Calculated properties

* dhcp palladium, under uniaxial strain of -0.8% in the [11-20] direction: rMS-RPBEl mean atomic volume 14.8 Å³/atom [measured: unstrained Pd (Fm-3m): volume 14.71 Å³/atom (diffraction)]
* P63/mmc NiSb(10-11) on P63/mmc WS2(0001): r2SCAN+rVV10 (remark: this method failed a lab check: work of separation) interface separation energy 0.94 J m-2
* C20H16Br4InS8Se8 (space group P-1, triclinic), at 1 gigapascals: sX-LDA calculated bandgap energy 0.00 eV
* Ag2Ca3Mg (space group P4/mmm, tetragonal): DFT (r2SCAN) number of 4d electrons per silver atom in filled states 9.9, barycentre of the filled part of the Ag 4d band referenced to the Fermi energy -4.97 eV
* AgFe2Ti3 (space group P4/mmm, tetragonal): DFT (r2SCAN) hyperbolic spectral bandwidth Δ(ħω) 0.00 eV, average interband contribution to Im(ε) in the 800–2500 nm range 39
* Na2Cd(SO4)2 (space group C2/c): DFT (r2SCAN) distance between the nearest sulfur and oxygen atoms 1.47 Å, distance between the nearest cadmium and oxygen atoms 2.25 Å, distance between the nearest sodium and oxygen atoms 2.33 Å
* Janus SnSeS (space group P3m1), N on S's site: hybrid DFT (HSE06) acceptor ionization energy (−1/0) 1.00 eV, (−1/0) defect level below the bottom of the conduction band 0.62 eV
* Li3RbTe2 (space group C2/m, monoclinic): r2SCAN+rVV10 effective mass of holes at 5° to the c-axis 0.45 m₀, hole effective mass along b 3.1 m₀, hole effective mass at 5° from the normal to the bc plane 7.6 m₀
* BaAlRuO6 (space group P312): DFT (r2SCAN) m* of holes parallel to the (001) plane 3.5 m₀, c-axis hole effective mass 5.1 m₀
* MoRu2 (space group C2/m, monoclinic): DFT (r2SCAN) stiffness matrix element C46 -4.1 GPa
* rock-salt LuTe (space group Fm-3m): r2SCAN+rVV10 stiffness matrix element C11 193 GPa, stiffness matrix element C12 16.4 GPa, stiffness matrix element C44 6.1 GPa
* amorphous Y0.62Ta0.32Al0.06O1.82: DFT (r2SCAN) (remark: a learned potential made the glass) static dielectric constant 18.189